First-principles data

RaIn2Po4 [P4/nbm] was studied in the RPA on the volume (on PBEsol's orbitals), where its RPA atomic volume equals 40.83 Å³/atom.
Within the RPA on the volume (on PBEsol's orbitals), NaRhSnO4 [Imma] is found to have a RPA atomic volume of 12.67 Å³/atom.
Within the RPA on the volume (on PBEsol's orbitals), RbYO2 [R-3m] is found to have a RPA atomic volume of 16.90 Å³/atom.
Cs6PtS2 [P-62m] was studied in the RPA on the volume (on PBEsol's orbitals), where its RPA atomic volume equals 39.43 Å³/atom.
Na2BeO2 [Ibam] was studied in the RPA on the volume (on PBEsol's orbitals), where its RPA atomic volume equals 10.18 Å³/atom. Experiment gives Na2BeO2 (P21) a volume of 11.89 Å³/atom (diffraction).
LiNbN2 [Pnma] was studied in the RPA on the volume (on PBEsol's orbitals), where its RPA atomic volume equals 11.77 Å³/atom.
Cu2GaBSe4 [I-4] was studied in the RPA on the volume (on PBEsol's orbitals), where its RPA atomic volume equals 19.26 Å³/atom.
Rb2Pt3S4 [Fmmm] was studied in the RPA on the volume (on PBEsol's orbitals), where its RPA atomic volume equals 24.36 Å³/atom. Measurements on Rb2Pt3S4 (Fmmm) find a volume of 25.59 Å³/atom (diffraction).
Within the RPA on the volume (on PBEsol's orbitals), Rb5I4Br [P-6m2] is found to have a RPA atomic volume of 46.91 Å³/atom.
parakeldyshite (Na2ZrSi2O7) was studied in the RPA on the volume (on PBEsol's orbitals), where its RPA atomic volume equals 12.50 Å³/atom. As measured, Na2ZrSi2O7 (P-1) has a volume of 12.61 Å³/atom (diffraction).
BaThAt6 [R-3] was studied in the RPA on the volume (on PBEsol's orbitals), where its RPA atomic volume equals 50.83 Å³/atom.
Within the RPA on the volume (on PBEsol's orbitals), wurtzite LiF is found to have a RPA atomic volume of 10.01 Å³/atom. Experimentally, LiF (Fm-3m) has a volume of 8.17 Å³/atom (diffraction).